Simulation summary

zircon (ZrSiO4), +2% biaxial strain in the (110) plane | r2SCAN meta-GGA | volume 11 Å³ per atom; vs observed: unstrained ZrSiO4 (I41/amd): volume = 10.95 Å³/atom (diffraction)